First-principles data

## scheelite-type strontium molybdate (SrMoO4) [No. 88]
first-order quasi-harmonic phonons in HSE06 (with r2SCAN's k-mesh correction) results
HSE06 direction-averaged linear CTE at room temperature: 14.2 ppm/°C
average Grüneisen parameter at room temperature (HSE06): 1.31
HSE06-calculated thermal pressure slope α$_{V}$·K$_{T}$ at room temperature: 2.78 MPa/K
K$_{R}$ (300 K, HSE06): 62.9 GPa
constant-pressure heat capacity C$_{p}$ at room temperature (HSE06): 115.8 J/(mol K)
vibrationally corrected HSE06 volume V at room temperature: 14.98 A^3/atom
experimental value: linear thermal expansion coefficient 11.5 10⁻⁶/K (powder, 298 to 1273 K, high-temperature X-ray diffraction), Grüneisen parameter 0.995 (298 K, Hill average from single-crystal elastic constants, ultrasonic pulse), bulk modulus 71 GPa (scheelite, powder, 300 K, high-pressure x-ray diffraction), heat capacity 116.2 J/(mol K) (300 K), volume 14.64 Å³/atom (298 K, diffraction)

## MgMnO$_{2}$ [No. 166]
r2SCAN+U results
Cv (T = 50 K): 6.0 J/(mol K)
Cv (T = 100 K): 27.6 J/(mol K)
Cv (T = 200 K): 63.6 J/(mol K)
Cv (T = 298 K): 80.0 J/(mol K)
Cv (T = 600 K): 94.0 J/(mol K)
Cv (T = 1000 K): 97.6 J/(mol K)

## Ti$_{5}$NbBi$_{2}$ [No. 139]
r2SCAN results
energy above the hull (EAH): 39 meV/atom
atomization energy per atom: 4.45 eV per atom
DOS(E$_{F}$): 0.88 per eV per atom
Sommerfeld parameter γ from the bare DOS at E$_{F}$: 16.64 mJ/(mol K²)
mass density: 8.23 g/cm3
DFT+SOC formation energy: -0.122 eV per atom

## WTi$_{3}$ [No. 65]
PBEsol+DMFT results
Sommerfeld constant: 22.696 mJ/(mol K²)

## Ga4Al2O9 [P-3c1]
r2SCAN results
Cv (T = 50 K): 16 J/(mol K)
Cv (T = 100 K): 74 J/(mol K)
Cv (T = 200 K): 192 J/(mol K)
Cv (T = 298 K): 262 J/(mol K)
Cv (T = 600 K): 339 J/(mol K)
Cv (T = 1000 K): 362 J/(mol K)

## ScAgAl$_{2}$ [No. 123]
r2SCAN results
energy above the hull (EAH): 57 meV/atom
atomization energy per atom: 3.87 eV per atom
DOS(E$_{F}$): 0.42 per eV per atom
Sommerfeld parameter γ from the bare DOS at E$_{F}$: 3.92 mJ/(mol K²)
mass density: 4.87 g/cm3

## Fe$_{2}$MnAl [No. 99]
r2SCAN results
energy above the hull (EAH): 51 meV/atom
atomization energy per atom: 4.17 eV per atom
DOS(E$_{F}$): 0.67 per eV per atom
Sommerfeld parameter γ from the bare DOS at E$_{F}$: 6.32 mJ/(mol K²)
mass density: 6.30 g/cm3

## Ba$_{4}$ZrO$_{6}$ [No. 167]
r2SCAN results
entropy of lattice vibrations at 50 K: 40 J/(mol K)
entropy of lattice vibrations at 100 K: 111 J/(mol K)
entropy of lattice vibrations at 200 K: 234 J/(mol K)
entropy of lattice vibrations at 298 K: 326 J/(mol K)
entropy of lattice vibrations at 600 K: 505 J/(mol K)
entropy of lattice vibrations at 1000 K: 642 J/(mol K)

## Zr8Fe2Rh [C2/m]
r2SCAN results
energy above the hull (EAH): 113 meV/atom
atomization energy per atom: 5.58 eV per atom
DOS(E$_{F}$): 0.69 per eV per atom
Sommerfeld parameter γ from the bare DOS at E$_{F}$: 17.9 mJ/(mol K²)
mass density: 7.19 g/cm3

## hafnium (Hf) [No. 42]
r2SCAN results
energy above the hull (EAH): 86 meV/atom
atomization energy per atom: 6.28 eV per atom
DOS(E$_{F}$): 1.23 per eV per atom
Sommerfeld parameter γ from the bare DOS at E$_{F}$: 2.90 mJ/(mol K²)
mass density: 13.21 g/cm3
DFT+SOC formation energy: 0.086 eV per atom
experimental value: Hf (P63/mmc): cohesive energy 607 kJ/mol, or 6.29 eV per atom (atomization enthalpy at 298 K); Hf (α, A3, P63/mmc): Sommerfeld coefficient 2.21 mJ/(mol K²); Hf (α, hexagonal, P63/mmc): density 13.31 g/cm³ (293 K)

## Mg$_{3}$ZrAg$_{2}$ [No. 123]
r2SCAN results
energy above the hull (EAH): 35 meV/atom
atomization energy per atom: 2.88 eV per atom
DOS(E$_{F}$): 0.43 per eV per atom
Sommerfeld parameter γ from the bare DOS at E$_{F}$: 6.06 mJ/(mol K²)
mass density: 5.38 g/cm3

## TiZrVTe6 [Cm], +0.8% biaxial strain in the (001) plane
PBEsol+DMFT results
Sommerfeld constant: 53.352 mJ/(mol K²)

## YbRhSn [No. 189]
r2SCAN results
energy above the hull (EAH): 15 meV/atom
atomization energy per atom: 4.39 eV per atom
DOS(E$_{F}$): 0.97 per eV per atom
Sommerfeld parameter γ from the bare DOS at E$_{F}$: 6.87 mJ/(mol K²)
mass density: 10.51 g/cm3
DFT+SOC formation energy: -0.836 eV per atom

## AcOCl [P4/nmm]
r2SCAN results
Cv (T = 50 K): 21.0 J/(mol K)
Cv (T = 100 K): 42.3 J/(mol K)
Cv (T = 200 K): 60.6 J/(mol K)
Cv (T = 298 K): 67.5 J/(mol K)
Cv (T = 600 K): 72.9 J/(mol K)
Cv (T = 1000 K): 74.1 J/(mol K)

## Ba$_{2}$Tb$_{2}$Co$_{4}$O$_{11}$ [No. 3]
r2SCAN+U results
energy above the hull (EAH): 63 meV/atom
DOS(E$_{F}$): 0.08 per eV per atom
Sommerfeld parameter γ from the bare DOS at E$_{F}$: 3.6 mJ/(mol K²)
mass density: 7.32 g/cm3
total magnetization excluding 4f moments: 1.19 μB per formula unit

## Na2PuSnSe4 [P2/m]
r2SCAN+rVV10 results
energy above the hull (EAH): 26 meV/atom
atomization energy per atom: 3.80 eV per atom
DOS(E$_{F}$): 0.29 per eV per atom
Sommerfeld parameter γ from the bare DOS at E$_{F}$: 5.52 mJ/(mol K²)
mass density: 5.85 g/cm3
DFT+SOC formation energy: -1.261 eV per atom